compound & space group & system & lab value & theory & remark & result \\
\hline
Cd(HCO$_2$)$_2$ & No. 44 & - & - & r2SCAN & - & volume 12.3 Å³/atom \\
Fe3Pt2Cu & Cmmm & - & - & r²SCAN+rVV10, from the Fermi surface & - & mean plasma frequency 5.66 eV \\
La$_5$ThIn$_2$ & No. 123 & - & - & r2SCAN & - & density 7.44 g/cm³; energy above competing phases 40 meV/atom; cohesive energy 4.14 eV/atom; states at Fermi level 1.40 per eV per atom \\
Li2GeTe2 & P-3m1 & - & - & r²SCAN+rVV10 & - & calculated least direct gap 1.34 eV \\
NbRhCoAl & No. 99 & - & - & PBE & - & density of states within about 0.2 eV of the Fermi level 0.678 states/eV per atom; mean Fermi velocity 4.138 10⁵ m/s \\
ZrScNi$_4$Si$_4$ & No. 65 & - & - & LDA & - & calculated band gap 0.00 eV \\
TeO2 & P212121 & - & TeO2 (alpha, tetragonal paratellurite, P41212): electronic permittivity 5.38 (single crystal, along c, 300 K, FT-IR reflectance) & r2SCAN & - & electronic permittivity by r2SCAN 5.18 \\
TaWSi4 & C2/m & neutral W vacancy, 36-atom cell & - & r2SCAN & - & density of states within about 0.4 eV of the Fermi level 0.282 states/eV per atom \\
Cs$_2$LiScI$_6$ & No. 225 & - & - & DD-r²SCANH with spin-orbit coupling & - & calculated band gap 3.97 eV \\
wurtzite CdSe & P63mc & -3% biaxial strain in the (0001) plane & unstrained CdSe (P63mc): volume 28.05 Å³/atom (diffraction) & PET-OMat-S (machine-learned potential) & - & volume 28.8 Å³/atom \\
calcium-doped CuGaO$_2$ containing 35 mol% CuScO$_2$, with a dopant concentration of 10^17.7 cm⁻³, after growth in 10^0 bar of hydrogen at 650 °C, copper share 0.6 and anion share 0.5 followed by annealing at 500 °C & - & - & - & r²SCAN & hydrogen from H2 or its compound with the anion, whichever gives it the lower chemical potential & log10 of the compensating charge per cm³ 12.9 \\
WAl5 & P6322 & - & - & LDA (VWN) & - & density of states within about 0.4 eV of the Fermi level 0.186 states/eV per atom \\